Simulation summary

BCaO5Ta (space group C2/c)
functional: DFT-HSE06
theoretical lowest direct bandgap: 4.96 eV
bandgap calculated with spin–orbit coupling (SOC): 4.89 eV
theoretical Eg^dir (with SOC): 4.93 eV

FO3TaZn (space group P-1), Cl_O center, Wyckoff site 2i, x = 0.21, y = 0.38, z = 0.9
functional: r²SCAN with HSE06 band edges
0–0 transition energy for hole capture starting from charge state 0: 4.87 eV
reorganization energy for hole capture by the q = 0 defect: 0.77 eV
average phonon energy for hole capture in charge state 0: 80 meV
lower-bound Huang-Rhys factor for capture of a hole by the defect with charge 0: 9.6
classical barrier for nonradiative hole capture in charge state 0: 5.46 eV
luminescence peak if a centre of charge 0 captures a hole radiatively: 4.10 eV

LiMo2O4 (space group Imma)
functional: r²SCAN+U
cell volume per atom: 12 A^3/atom

Cs2CuF10H4 (space group P21/c)
functional: DFT-r2SCAN
2p orbital population per F atom (occupied states): 5.6
fluorine 2p band centre (filled states only, valence band top at zero): -2.06 eV

PtC10N2H10Cl2 (space group P-1)
functional: r²SCAN+rVV10
formation energy from the elements: -0.1 eV atom⁻¹

N7P3Sr3 (space group P2/c)
functional: DFT-r2SCAN
44 component of the elastic stiffness tensor in Voigt notation: 28.0 GPa
55 component of the elastic stiffness tensor in Voigt notation: 96.9 GPa
66 component of the elastic stiffness tensor in Voigt notation: 52.7 GPa
15 component of the elastic stiffness tensor in Voigt notation: -22.9 GPa
25 component of the elastic stiffness tensor in Voigt notation: 14.6 GPa
35 component of the elastic stiffness tensor in Voigt notation: -36.0 GPa

corkite (Fe3H6O14PPbS), absolute temperature 300 K
functional: r²SCAN+U
phonon frequency below which 50% of the heat is carried: 82 cm^-1
phonon frequency below which 90% of the heat is carried: 275 cm^-1

Pt2Sn3 (space group P63/mmc)
functional: DFT-r2SCAN
worst-axis ρ0λ: 28.3 ×10⁻¹⁶ Ω m²

IrNi3Zr2 (space group R-3m)
functional: PET-OMat-S (machine-learned potential)
Hill-averaged shear modulus GH: 75.40 GPa
Young's modulus (Voigt–Reuss–Hill average): 199.3 GPa
elastic tensor component C11: 289.2 GPa
elastic tensor component C12: 140.7 GPa
elastic tensor component C13: 133.7 GPa
elastic tensor component C33: 282.1 GPa

rhombohedral CsGeI3
functional: r²SCAN+rVV10
formation energy relative to the convex hull: 0.0 meV/atom
cohesive energy per atom: 2.77 eV atom⁻¹
density: 4.63 g/cm^3
formation energy per atom including spin-orbit coupling: -0.920 eV atom⁻¹

C16H12CdCl2N4O2 (space group C2/c)
functional: r²SCAN+rVV10
energy offset between the first and second valence bands: 0.00 eV

C9H7NO4Zn (space group C2/c), C vacancy, site 8f at 0.22 0.28 0.77, in equilibrium with the phases into which the crystal would decompose
functional: r²SCAN+rVV10 with HSE06 band edges
remark: further charges may be stable
defect formation energy of the +2 charge state for EF at the valence band edge: -2.33 eV
defect formation energy of the 0 charge state for EF at the valence band edge: 0.80 eV

Ga2Ni9Ti (space group P4/mmm)
functional: DFT-r2SCAN
remark: metallic, and in good metals electrons carry most of the heat
Pugh's ratio B/G: 2.15
longitudinal sound velocity: 6.16 km s⁻¹
shear-wave speed cs: 3.30 km s⁻¹
mean acoustic wave velocity: 3.68 km s⁻¹
Debye temp.: 491 K
minimum lattice thermal conductivity: 1.4 W/(m·K)

HoRbSe2 (space group R-3m), holes
functional: DFT-HSE06
Seebeck coefficient (1e+18 cm⁻³ doping, 600 K): 626 μV K⁻¹
Seebeck coefficient (1e+19 cm⁻³ doping, 600 K): 429 μV K⁻¹
Seebeck coefficient (1e+20 cm⁻³ doping, 600 K): 236 μV K⁻¹
Seebeck coefficient (1e+21 cm⁻³ doping, 600 K): 72 μV K⁻¹

CaPtSi2Zn (space group I-4m2)
functional: DFT-r2SCAN
absorption cross section per particle volume (C_abs/V) for a small sphere immersed in water, 400 to 700 nm: 14 μm²/μm³
absorption cross section per particle volume (C_abs/V) for a small sphere immersed in water, 700 to 1350 nm: 9.4 μm²/μm³

Zr2SnPt (space group C2/m), 4 + 4 superlattice
functional: DFT-PBEsol
cell volume per atom: 21 A^3/atom

CaAu2Zn2In (space group P-3m1)
functional: DFT-r2SCAN
incompressibility: 70 GPa

PPdY (space group P63/mmc)
functional: DFT-HSE06
theoretical VBM–CBM gap: 0.0 eV

CeS3Y2 (space group Immm)
functional: DFT-r2SCAN
formation energy from the elements: -2.3 eV atom⁻¹

Ga2MnS4 (space group I-4)
functional: DFT-r2SCAN
mean net atomic charge of Mn from Bader analysis: 1.24 e
mean net atomic charge of Ga from Bader analysis: 1.32 e
mean net atomic charge of S from Bader analysis: -0.97 e

MnSn3 (space group P-1)
functional: DFT-r2SCAN
theoretical VBM–CBM gap: 0.0 eV

Ge2NbTiZr2 (space group P-4m2)
functional: WC
average DOS within approximately ±0.2 eV of the Fermi level: 0.619 states/eV per atom

AgAlTe2 (space group P42/m)
functional: r²SCAN0
theoretical minimum direct energy gap: 3.902 eV
lab value: AgAlTe2 (I-42d): band gap 2.35 eV

InGaAl2N4 (space group R-3m), at 20 GPa
functional: DFT-PBEsol
remark: without LO-TO splitting
highest-frequency Γ mode without LO–TO splitting: 787 cm^-1

ordered PtGe0.5Sn0.5 (space group Pmmn), neutral Va_Pt center, calculated in a cell of 32 atoms
functional: optB86b-vdW
average DOS within approximately ±0.4 eV of the Fermi level: 0.403 states/eV per atom

Cu2NiO4Si (space group P2/m), -1.6% [001] uniaxial strain
functional: PBE0
cell volume per atom: 10 A^3/atom

InP (110)/Fe3Si interface
functional: r²SCAN with HSE06 band edges
remark: this method failed a lab check: a barrier's change between two contacts on one III–V crystal; this method failed a lab check: a barrier's change between two nitrides or other such compounds on Si or Ge
barrier height ΦBn: 0.44 eV
barrier height ΦBp: 0.89 eV

HfIr4SnZn2 (space group P4/mmm)
functional: DFT-r2SCAN
shear modulus G: 74.8 GPa
Young modulus: 202 GPa
Poisson coefficient: 0.35
density: 16.2 g/cm^3
bulk modulus (K): 225 GPa
universal elastic anisotropy index: 2.1

Cd2Pb2SSe2Te (space group Amm2)
functional: PET-OMat-S (machine-learned potential)
remark: without LO-TO splitting
highest-frequency Γ mode without LO–TO splitting: 173 cm^-1

Cd4SSe3Te2Zn2 (space group C2)
functional: GW (G0W0 from r²SCAN)
theoretical VBM–CBM gap: 1.5 eV

Cu4NiZn3 (space group C2/m)
functional: DFT-r2SCAN
worst-axis ρ0λ: 10.3 ×10⁻¹⁶ Ω m²

ordered Ba0.8Sr0.2Te (space group R-3m)
functional: HSE06+SOC
intrinsic conductivity normalised by the relaxation time τ at 900 K: 2.8e-05 ×10¹⁸ per Ω m s